DFT results

| compound | symmetry | system | experiment | theory | remark | E_form [eV/atom] |
|---|---|---|---|---|---|---|
| Pd2AgSn | P4/mmm | - | - | r2SCAN | - | -0.32 |
| Fe2Al3Si | Fd-3m | - | - | PBEsol | - | -0.46 |
| Cs2Nd2US6 | C2/m | - | - | r2SCAN+rVV10 | - | -2.04 |
| Ni2MnTiO6 | R3 | - | - | r2SCAN+U | - | -2.02 |
| Ti4AlO2S | P-6m2 | - | - | HSE06 | - | -1.66 |
| Sr3Ir8Ge7Si | P4mm | - | - | r2SCAN | - | -0.61 |
| In2CdTe2 | P21/m | - | - | OFR2 | doubtful: it includes the strain energy of another functional's geometry | -0.22 |
| LiBH4 | Pnma | - | formation enthalpy = -190.8 kJ/mol (298 K) | BEEF-vdW | - | -0.33 |
| SnSi2Ge3 | C2/m | - | - | HSE06 | doubtful: it includes the strain energy of another functional's geometry | 0.08 |
| AgFe2Cl8 | C2/m | - | - | r2SCAN+U+rVV10 | - | -0.83 |
| TiPo3O8 | Ia-3 | - | - | HSE06 | - | -1.47 |
| AuSe | C2/m | - | formation enthalpy = -8.361 kJ/mol (powder, 298.15 K, EMF of solid-state galvanic cells) | rev-vdW-DF2 | - | -0.06 |
| Ag2AlGaS4 | I-4 | (1,1) superlattice | - | SCAN | doubtful: it includes the strain energy of another functional's geometry | -0.76 |
| Y3AgAu2In3 | P-62m | - | - | r2SCAN | - | -0.77 |
| Ga3AlSbAs3 | R3m | spin-restricted | - | r2SCAN+rVV10 | - | -0.38 |
| Ti3Mo2Rh | P4/mmm | - | - | r2SCAN | - | -0.36 |
| KNaCa2Cl2Br4 | Amm2 | - | - | PBEsol | - | -2.11 |
| Tl4Au6S5 | P31m | - | - | r2SCAN+rVV10 | - | -0.22 |
| Mg2Zn5Al2O14H14Br4Cl2F4 | P1 | - | - | r2SCAN+rVV10 | - | -1.70 |
| CaZn2WN4 | Pmn21 | - | - | r2SCAN | - | -0.71 |
| La2RuIr3P4 | P-4m2 | - | - | r2SCAN | - | -1.16 |
| Mg2PdSn2 | C2/m | - | - | r2SCAN | - | -0.38 |
| Sn2PtSe6 | C2/m | - | - | rev-vdW-DF2 | - | -0.37 |
| YZr5 | P-62m | - | - | r2SCAN | - | 0.05 |